crystal & space group & case & lab value & method & result \\
\hline
Ca4HfO6 & R-3c & - & - & HSE06 & calculated band gap 5.41 eV \\
Y2PSe & P4/mmm, tetragonal & - & - & r2SCAN+rVV10 & enthalpy of formation -2.03 eV per atom \\
BaSrCu2As2 & P-3m1, trigonal & - & - & HSE06 & Hill shear modulus 41.37 GPa; Hill-averaged Young's modulus 99.89 GPa; elastic tensor component C11 130.3 GPa; elastic tensor component C12 29.86 GPa; elastic tensor component C13 27.80 GPa; elastic tensor component C33 88.69 GPa \\
HfV2O7 & C2/c, monoclinic & interstitial He (He_{i}) & - & r2SCAN & change in total magnetization of the cell upon insertion of one He atom 0.00 μB \\
AgGeSbO5 & C2/c, monoclinic & O vacancy defect (Vac_{O}), Wyckoff position 4e (0, 0.08, 0.25), at the chemical potential limit most favorable to the defect & - & r2SCAN with HSE06 band edges & E_form (E_F at midgap) 1.97 eV \\
cubic zinc sulfide (110) on tetragonal InGaP2 (001) [zincblende (100)] & - & - & - & r2SCAN+rVV10 & work of separation 0.551 J/m²; shortest interatomic distance across the interface 2.26 Å; dipole potential step across the interface 0.598 eV \\
CoPdIn2 & P4/mmm & - & - & r2SCAN & DOS at E_F 0.37 per eV per atom \\
NiCoSb2S2 & P21, monoclinic & - & - & r2SCAN & Fermi-level DOS projected onto Ni 3d orbitals (per eV per Ni atom) 0.20; Fermi-level DOS projected onto Co 3d orbitals (per eV per Co atom) 0.29; Fermi-level DOS projected onto Sb 5s orbitals (per eV per Sb atom) 0.038; Fermi-level DOS projected onto Sb 5p orbitals (per eV per Sb atom) 0.092; Fermi-level DOS projected onto S 3p orbitals (per eV per S atom) 0.12 \\
Y2SnS4 & C2/m & - & - & r2SCAN+rVV10 & B_0 53 GPa \\
MgAl2Br8 & C2/c, monoclinic & - & - & r2SCAN+rVV10 & V_zz(Mg) -0.35 ×10²¹ V/m²; EFG asymmetry (Mg) 0.11; magnitude of the Mg quadrupole coupling constant 1.66 MHz; position of the highest-frequency peak in the magnesium NQR spectrum 0.498 MHz; V_zz(Al) -1.45 ×10²¹ V/m²; EFG asymmetry (Al) 0.34 \\
Li2CuCl4 & C2/m, monoclinic & - & - & r2SCAN+U & calculated band gap 1.60 eV \\
Ti5ZnTl2 & I4/mmm, tetragonal & - & - & MS2 & density of states N(E) averaged over approximately E_F ± 0.2 eV 1.038 states/eV per atom \\
alpha′-NaV2O5 & - & - & static permittivity = 10.2 (single crystal, along a, far-infrared interference fringes at 1.2 THz) & RPBE & low-frequency dielectric constant 11.4 \\
Ga2SbP & I-42d & - & - & r2SCAN & average vibrational frequency of the gallium atoms 170 cm^-1; average vibrational frequency of the antimony atoms 136 cm^-1; average vibrational frequency of the phosphorus atoms 303 cm^-1 \\
CaNiCu2Ga4 & R-3m, rhombohedral & - & - & r2SCAN & σ_abs/V for a small spherical nanoparticle in water at λ = 400–700 nm 18 μm²/μm³; σ_abs/V for a small spherical nanoparticle in water at λ = 700–1350 nm 4.3 μm²/μm³ \\
Cu5AgAu6 & Immm, orthorhombic & - & - & r2SCAN & interband ε_2 at 3 eV 7.5; interband ε_2 at 5 eV 4.7 \\